Pb3Ga2O6 (I4/mmm) by r2SCAN meta-GGA (remark: without LO-TO splitting) => highest optical phonon frequency at Γ 583 1/cm
Zr2NbIr2 (Immm) by DFT (PBEsol) (remark: without LO-TO splitting) => highest optical phonon frequency at Γ 237 1/cm
TlCr2V3S8 (Cm) by r2SCAN meta-GGA (remark: has imaginary modes; without LO-TO splitting) => highest optical phonon frequency at Γ 402 1/cm
MgZnGaAl2 (I4mm) by DFT (PBEsol) (remark: without LO-TO splitting) => highest optical phonon frequency at Γ 316 1/cm
BaCeFe2O6 (P4/mmm) by SevenNet-l3i5 (machine-learned potential) (remark: without LO-TO splitting) => highest optical phonon frequency at Γ 587 1/cm
ordered ZnS0.875Se0.125 (P3m1) by DFT (PBEsol) (remark: without LO-TO splitting) => highest optical phonon frequency at Γ 337 1/cm
HfCuAl (Immm) by PET-OMAD-S (machine-learned potential) (remark: without LO-TO splitting) => highest optical phonon frequency at Γ 377 1/cm
Sc2Al4WO12 (R-3) by r2SCAN meta-GGA (remark: without LO-TO splitting) => highest optical phonon frequency at Γ 884 1/cm
MgBi2Te4 (R-3m), +3.6% shear strain between [0001] and [1-100] by HSE06+D3(BJ) (remark: without LO-TO splitting) => highest optical phonon frequency at Γ 243 1/cm
C7H6N4Zn (C2/c) by r2SCAN+rVV10 (remark: without LO-TO splitting) => highest optical phonon frequency at Γ 3214 1/cm
Ta3Pb (P4/mmm) by GAM (remark: without LO-TO splitting) => highest optical phonon frequency at Γ 188 1/cm
SrTiO3 (P21/m), -3% uniaxial strain along [001] by DFT (PBEsol) (remark: without LO-TO splitting) => highest optical phonon frequency at Γ 830 1/cm; vs experimental value: unstrained SrTiO3 (cubic perovskite, Pm-3m): highest zone-centre phonon 546 cm⁻¹ (earlier experimental reports)
BaSr2Y6O12 (P-6) by r2SCAN meta-GGA (remark: without LO-TO splitting) => highest optical phonon frequency at Γ 603 1/cm
Pt2Si (I4/mmm) by r2SCAN meta-GGA (remark: without LO-TO splitting) => highest optical phonon frequency at Γ 333 1/cm
NiCd6 (R-3m) by PET-OMat-S (machine-learned potential) (remark: without LO-TO splitting) => highest optical phonon frequency at Γ 133 1/cm
V8Pt (I4/mmm) by r2SCAN meta-GGA (remark: without LO-TO splitting) => highest optical phonon frequency at Γ 346 1/cm
Gd2OSe2 (Pnma) by r2SCAN meta-GGA (remark: without LO-TO splitting) => highest optical phonon frequency at Γ 481 1/cm
Sr2Mn2SnO8 (C2/m) by PET-OMat-S+D3(BJ) (machine-learned potential) (remark: without LO-TO splitting) => highest optical phonon frequency at Γ 626 1/cm
Au3Ag4 (Immm) by DFT (PBEsol) (remark: without LO-TO splitting) => highest optical phonon frequency at Γ 164 1/cm
P2O2Se (I4/mmm) by BEEF-vdW (remark: without LO-TO splitting) => highest optical phonon frequency at Γ 448 1/cm
C22H24CuN4O4 (P-1) by r2SCAN+rVV10 (remark: without LO-TO splitting) => highest optical phonon frequency at Γ 3251 1/cm
Ba2ZnP2 (Ibam) by r2SCAN+rVV10 (remark: without LO-TO splitting) => highest optical phonon frequency at Γ 277 1/cm
ordered Sn0.375Ge0.25Si0.375 (P3m1), P = 1.5 GPa by PET-OMat-S (machine-learned potential) (remark: without LO-TO splitting) => highest optical phonon frequency at Γ 366 1/cm
HfCu2Zn (Fm-3m) by PET-OMAD-S (machine-learned potential) (remark: without LO-TO splitting) => highest optical phonon frequency at Γ 194 1/cm